DFT results

[r²SCAN+rVV10] C9H14O3 (P-1): energy above hull = 151 meV/atom, cohesive energy = 4.57 eV/atom, density = 1.35 g/cm³
[r²SCAN+rVV10] C18H28N2O2 (P-1): energy above hull = 120 meV/atom, cohesive energy = 4.57 eV/atom, density = 1.30 g/cm³
[r2SCAN] Li2MgPdO4 (P2/m): energy above hull = 30 meV/atom, cohesive energy = 4.34 eV/atom, density = 4.73 g/cm³
[r²SCAN+rVV10] FrNaPo (P4/nmm): energy above hull = 0.0 meV/atom, density = 5.82 g/cm³, formation energy with spin-orbit coupling = -1.002 eV/atom
[r²SCAN+rVV10] Cs2PuI5Cl (I4mm): energy above hull = 20 meV/atom, cohesive energy = 3.14 eV/atom, density = 5.00 g/cm³, formation energy with spin-orbit coupling = -1.604 eV/atom
[r2SCAN] LiBa2B5O10 (P21/m): energy above hull = 0.0 meV/atom, cohesive energy = 6.46 eV/atom, density = 3.93 g/cm³
[r²SCAN+U+rVV10] Tl2MgMnCl6 (P21/c): energy above hull = 13 meV/atom, density = 4.76 g/cm³, formation energy with spin-orbit coupling = -1.580 eV/atom
[r²SCAN+U] Co3MnO8 (P63mc): energy above hull = 153 meV/atom, density = 5.22 g/cm³
[r2SCAN] PuTiO5 (C2/m): energy above hull = 94 meV/atom, cohesive energy = 6.03 eV/atom, density = 6.86 g/cm³, formation energy with spin-orbit coupling = -2.927 eV/atom
[r2SCAN] Na3ZrV2S6 (C2/m): energy above hull = 0.0 meV/atom, cohesive energy = 4.53 eV/atom, density = 3.33 g/cm³
[r²SCAN+rVV10] ordered Cd0.5Zn0.5Se (I-42d): energy above hull = 4 meV/atom, cohesive energy = 2.88 eV/atom, density = 5.53 g/cm³
[r2SCAN] BaSr2In6O12 (P-6): energy above hull = 18 meV/atom, cohesive energy = 4.78 eV/atom, density = 6.91 g/cm³
[r²SCAN+rVV10] Ba4SnSb4 (P42/nmc): energy above hull = 16 meV/atom, cohesive energy = 3.70 eV/atom, density = 5.19 g/cm³, formation energy with spin-orbit coupling = -1.087 eV/atom
[r2SCAN] RaZn2Si2O7 (Cmcm): energy above hull = 0.0 meV/atom, cohesive energy = 5.46 eV/atom, density = 5.08 g/cm³, formation energy with spin-orbit coupling = -2.657 eV/atom
[r2SCAN] LiClO4·H2O (C2/c): energy above hull = 34 meV/atom, cohesive energy = 3.21 eV/atom, density = 2.28 g/cm³
[r2SCAN] KCd2RhF8 (P2/m): energy above hull = 68 meV/atom, cohesive energy = 3.61 eV/atom, density = 4.88 g/cm³
[r²SCAN+rVV10] RbTl2InBr4 (P2/m): energy above hull = 45 meV/atom, cohesive energy = 2.88 eV/atom, density = 5.24 g/cm³, formation energy with spin-orbit coupling = -1.073 eV/atom
[r2SCAN] NaLiRuF6 (C2/c): energy above hull = 10 meV/atom, cohesive energy = 4.12 eV/atom, density = 3.61 g/cm³
[r²SCAN+rVV10] Ca3AsP2 (P-62m): energy above hull = 10 meV/atom, cohesive energy = 4.08 eV/atom, density = 2.89 g/cm³
[r²SCAN+U] FeP2O7 (P-1): energy above hull = 120 meV/atom, density = 2.96 g/cm³
[r²SCAN+rVV10] silicon ditelluride (Ibam): energy above hull = 32 meV/atom, cohesive energy = 3.33 eV/atom, density = 4.54 g/cm³, formation energy with spin-orbit coupling = -0.043 eV/atom [experiment: SiTe2 (phase not stated): density 4.39 g/cm³]
[r²SCAN+U+rVV10] Sr2FeO3Br (P4/nmm): energy above hull = 0.0 meV/atom, density = 5.10 g/cm³
[r²SCAN+rVV10] C22H18CuN2O18Yb2 (P-1): energy above hull = 155 meV/atom, cohesive energy = 5.29 eV/atom, density = 2.68 g/cm³, formation energy with spin-orbit coupling = -0.831 eV/atom
[r²SCAN+U+rVV10] MnBr2Cl2 (C2/c): energy above hull = 152 meV/atom, density = 3.26 g/cm³
[r²SCAN+U] cobaltous fluoride (Pa-3): energy above hull = 25 meV/atom, density = 4.99 g/cm³ [experiment: CoF2 (P42/mnm): density 4.46 g/cm³ (298 K)]
[r²SCAN+rVV10] Fr3KTe2 (P-4m2): energy above hull = 70 meV/atom, density = 4.65 g/cm³, formation energy with spin-orbit coupling = -1.139 eV/atom
[r²SCAN+U] Mn3Cr4CmO12 (Im-3): energy above hull = 2 meV/atom, density = 6.65 g/cm³, net moment = 17 μB per formula unit, formation energy with spin-orbit coupling = -2.432 eV/atom
[r²SCAN+rVV10] Pb3Po2Br2 (C2/m): energy above hull = 47 meV/atom, cohesive energy = 3.05 eV/atom, density = 7.74 g/cm³, formation energy with spin-orbit coupling = -0.494 eV/atom
[r²SCAN+rVV10] Rb11O5Br (C2/m): energy above hull = 73 meV/atom, cohesive energy = 2.62 eV/atom, density = 3.86 g/cm³
[r²SCAN+U] BaTm2CuO5 (Pnma) (remark: 4f levels left out): energy above hull = 0.0 meV/atom, density = 8.68 g/cm³, net moment without 4f moments = 0.00 μB per formula unit
[r2SCAN] γ-bismuth tungsten oxide: energy above hull = 0.0 meV/atom, cohesive energy = 5.13 eV/atom, density = 9.28 g/cm³, formation energy with spin-orbit coupling = -1.732 eV/atom [experiment: density 9.5 g/cm³, formation enthalpy -1441 kJ/mol (oxide-melt solution calorimetry)]
[r²SCAN+U] CaFeZrNbO7 (Cc): energy above hull = 21 meV/atom, density = 4.89 g/cm³